Simulation summary

trigonal ZnSiN₂ (space group P3m1), +1% (10-10) biaxial strain by PBEsol -> hole mass (harmonic mean over directions) 0.601 m_e, shear modulus (Hill average) 94.60 GPa, Young's modulus (Hill average) 239.8 GPa, energy relative to the unstrained cell 2.064 meV/atom, mean in-plane stress, positive in tension 3.674 GPa
rhombohedral Na₃AsSe₃ (space group R3c), fixed Ag₃AsSe₃ cell by PBEsol -> hole mass (harmonic mean over directions) 1.945 m_e
rock-salt SrTe, under biaxial strain of +1.6% in the (001) plane, other dimensions fixed by PBEsol -> hole mass (harmonic mean over directions) 0.332 m_e, energy relative to the unstrained cell 5.078 meV/atom, mean in-plane stress, positive in tension 1.391 GPa
HfZr2O6 (space group C2), +2.4% uniaxial strain along [100] by AM05 (remark: doubtful) -> hole mass (harmonic mean over directions) 2.137 m_e
rock-salt LiCl, 2 GPa by PBE -> hole mass (harmonic mean over directions) 1.139 m_e
w-BAs by mBJ -> hole mass (harmonic mean over directions) 0.319 m_e
AgAlS2 (space group P3m1), -1% uniaxial strain along [1-100] by AM05 -> hole mass (harmonic mean over directions) 0.733 m_e, energy relative to the unstrained cell 0.637 meV/atom, uniaxial stress, positive in tension -1.095 GPa
KYSe2 (space group R-3m) by WC -> hole mass (harmonic mean over directions) 0.418 m_e
xenotime-type LuPO₄ by WC -> hole mass (harmonic mean over directions) 2.774 m_e
Mg4SnGeSi2N8 (space group P1), +2% uniaxial strain along [001], other dimensions held by PBEsol -> hole mass (harmonic mean over directions) 1.676 m_e, energy relative to the unstrained cell 3.708 meV/atom, uniaxial stress, positive in tension 4.991 GPa
rhombohedral Al₂Ga₃P₅ (space group R3m) by r2SCAN -> hole mass (harmonic mean over directions) 0.284 m_e
ZnSe by GLLB-SC -> hole mass (harmonic mean over directions) 0.273 m_e [lab value: hole mass = 0.6 m_e (density-of-states)]
trigonal GaAlYN₃ (space group P3m1) by PBE -> hole mass (harmonic mean over directions) 0.574 m_e
trigonal ZrSiC₂ (space group P3m1), +2.4% strain along the [11-20] axis, no transverse cell relaxation by rSCAN -> hole mass (harmonic mean over directions) 0.341 m_e
orthorhombic ZnMgSSe (space group Pmm2), +0.8% (010) biaxial strain by PW91 -> hole mass (harmonic mean over directions) 0.420 m_e, energy relative to the unstrained cell 0.889 meV/atom, mean in-plane stress, positive in tension 0.717 GPa
rhombohedral SnSi₁₃ (space group R3) by GFN1-xTB (tight binding) -> hole mass (harmonic mean over directions) 0.281 m_e, shear modulus (Hill average) 44.36 GPa, Young's modulus (Hill average) 113.4 GPa, elastic constant C11 150.7 GPa, elastic constant C12 55.65 GPa
cubic AuCs (space group Pm-3m), +2.4% (110) biaxial strain by RPBE+D3 -> hole mass (harmonic mean over directions) 0.340 m_e, energy relative to the unstrained cell 1.897 meV/atom, mean in-plane stress, positive in tension 0.278 GPa
α-Si₃N₄ (space group P31c), +1% (0001) biaxial strain by GFN1-xTB (tight binding) (remark: doubtful) -> hole mass (harmonic mean over directions) 2.515 m_e
tetragonal CdZnMg₂O₄ (space group P-4m2), uniaxial strain ∥ [110]: -1% by RPBE -> hole mass (harmonic mean over directions) 0.733 m_e, energy relative to the unstrained cell 0.225 meV/atom, uniaxial stress, positive in tension -0.520 GPa
InGaN2 (space group R3m), -0.5% uniaxial strain along [0001] by PBEsol (remark: doubtful: the gap is so narrow that the bands may be inverted) -> hole mass (harmonic mean over directions) 0.097 m_e
cubic BN (space group F-43m) by PBEsol -> hole mass (harmonic mean over directions) 0.518 m_e, shear modulus (Hill average) 388.2 GPa, Young's modulus (Hill average) 872.0 GPa, elastic constant C11 792.2 GPa, elastic constant C12 182.3 GPa [lab value: shear modulus = 405 GPa (cubic, polycrystal, 298 K), Young's modulus = 909.05 GPa (cubic, 298 K, isotropic aggregate average from single-crystal elastic constants), C11 = 820 GPa, C12 = 190 GPa (cubic, 298 K)]
GaP, -1.5% (001) biaxial strain by PBE -> hole mass (harmonic mean over directions) 0.196 m_e, energy relative to the unstrained cell 4.041 meV/atom, mean in-plane stress, positive in tension -2.100 GPa [lab value: unstrained GaP (F-43m): hole mass = 0.5 m_e (298 K)]
cubic KNaSbNbO₆ (space group F-43m), under biaxial strain of +3% in the (110) plane, other dimensions fixed by mBJ (remark: doubtful) -> hole mass (harmonic mean over directions) 1.918 m_e
wurtzite MgSe (space group P63mc), +2% biaxial strain in the (0001) plane, other dimensions held by PBE -> hole mass (harmonic mean over directions) 0.490 m_e, energy relative to the unstrained cell 7.350 meV/atom, mean in-plane stress, positive in tension 1.944 GPa